What is the first ionisation energy of As? It is 944 kJ/mol.

In the gas phase, Se has a first ionisation energy of 941 kJ/mol as a free atom.

What is the first ionisation energy of Br? It is 1140 kJ/mol.

Kr's first ionisation energy is 1351 kJ/mol.

The first ionisation energy of Rb is 403 kJ/mol.

The first ionisation energy of Sr is 549 kJ/mol.

Y has a first ionisation energy of 600 kJ/mol.

The element Zr has a first ionisation energy of 640 kJ/mol.

What is the first ionisation energy of Nb? It is 652 kJ/mol.

The first ionisation energy of Mo is 684 kJ/mol.